First-principles data

DFT (PBEsol) gives HfZrW2N4 (No. 119) (remark: without LO-TO splitting) a highest-frequency Γ mode without LO–TO splitting of 592 cm^-1.

r2SCAN meta-GGA gives TlF-I (P4/nmm) an E_form of -1.9 eV per atom. As measured, TlF (Pbcm) has a formation enthalpy of -324.7 kJ/mol (298 K).

HSE06@PBE predicts that RbBiS2 (No. 166) has a calculated VBM–CBM gap of 2.0 eV. Experiment gives it a band gap of 1.36 eV (300 K, thermal gap).

r2SCAN meta-GGA predicts that AgC4N3 (No. 46) has an electronic contribution to the dielectric constant of 3.34.

r2SCAN meta-GGA predicts that Li2Sr2Hg (No. 139) has a ρ_calc of 4.06 g/cm³, an E_hull (compound itself excluded from the hull) of 8 meV atom⁻¹, a cohesive energy of the solid of 1.68 eV per atom and an electronic density of states at the Fermi level N(E_F) of 0.76 per eV per atom.

r2SCAN meta-GGA gives SiSe2 (No. 180) a reciprocal of the direction-averaged inverse hole effective mass of 0.859 m₀.

r2SCAN meta-GGA gives Hf3Co2RhSn3 (No. 189) a highest magnetic moment on any atom of 1.27 μ_B, a saturation magnetic polarisation J_s of 0.00 T, an absolute value of the spin polarization at E_F of 0.0 % and an energy gain of the FM state over the most stable alternative spin configuration of -70 meV per magnetic atom.

r²SCAN+U gives Ba2NiUO6 (Fm-3m) a ρ_calc of 7.61 g/cm³.

r2SCAN meta-GGA predicts that Be2B2O5 (No. 4) has a ρ_calc of 3.11 g/cm³ and a cohesive energy of the solid of 6.53 eV per atom.

r²SCAN+rVV10 predicts that GeI2 (No. 166) has a ρ_calc of 5.06 g/cm³, an E_hull (compound itself excluded from the hull) of -40 meV atom⁻¹ and a cohesive energy of the solid of 2.63 eV per atom. When GeI2 (P-3m1) is measured, the cohesive energy is 2.31 eV per atom (heats of formation).

r²SCAN+rVV10 predicts that HfBr2Cl2 (No. 13) has a ρ_calc of 4.57 g/cm³, an E_hull (compound itself excluded from the hull) of 0 meV atom⁻¹ and a cohesive energy of the solid of 4.32 eV per atom.

a learned potential, quasi-harmonic to first order, on a structure that the potential relaxed and DFT didn't gives HoScB4 (No. 47) a MLIP-predicted CLTE at T = 300 K, averaged over the three axes of 6.3 ppm/K, a MLIP-predicted mean CLTE, 300 K to 1000 K of 8.1 ppm/K, an average Grüneisen parameter at 300 K from a machine-learning potential of 1.29, a thermal pressure coefficient αK_T at 300 K (MLIP) of 3.35 MPa/K, an a-axis CTE at 300 K (MLIP) of 5.3 ppm/K and a linear thermal expansion coefficient along the b axis at 300 K from a machine-learned potential of 6.3 ppm/K.

r2SCAN meta-GGA predicts that AgMnSeI (No. 9) has a ρ_calc of 5.08 g/cm³, an E_hull (compound itself excluded from the hull) of 77 meV atom⁻¹ and a cohesive energy of the solid of 3.02 eV per atom.

HSE06 hybrid DFT predicts that KCrTe (No. 129) has a calculated lowest direct bandgap of 1.03 eV.

r2SCAN meta-GGA gives the Sc2O2S(10-10) surface (No. 194) a surface energy σ of 0.9 J/m².

r²SCAN+rVV10 gives Zr2Te3I (No. 186) a ρ_calc of 6.15 g/cm³, a cohesive energy of the solid of 4.53 eV per atom and an electronic density of states at the Fermi level N(E_F) of 0.26 per eV per atom.

r²SCAN with the coupling to phonons gives BaIrSi3 (No. 107) an electronic heat capacity coefficient γ_el (r2SCAN functional) of 5.84 mJ/(mol K²).

DFT (PBE) predicts that SnGe2 (No. 156) has an a-axis lattice constant of 4.290 Å and a cell length c of 10.52 Å.

r2SCAN meta-GGA predicts that Tc3Ir (No. 194) has a ρ_calc of 14.26 g/cm³, a cohesive energy of the solid of 6.72 eV per atom and an electronic density of states at the Fermi level N(E_F) of 0.94 per eV per atom.

r²SCAN+rVV10 gives Ca4LaSb4 (No. 182) a volume per atom of 31 Å³/atom.

RPBE gives GaAlP2 (No. 156) a lowest q = 0 optical phonon frequency ν_opt (minus sign if imaginary) of 92.80 cm^-1.

DFT (PBE) predicts that rock-salt BaSe (No. 225) has a calculated VBM–CBM gap of 2.0 eV. In experiments on BaSe (Fm-3m), the band gap is 3.58 eV.

r2SCAN meta-GGA predicts that Hf3CuAu2In3 (I-4m2) has a ρ_calc of 11.57 g/cm³, an E_hull (compound itself excluded from the hull) of 22 meV atom⁻¹ and a cohesive energy of the solid of 4.52 eV per atom.

r2SCAN meta-GGA predicts that LaZrGe (No. 139) (without spin polarization) has an E_form of -0.7 eV per atom.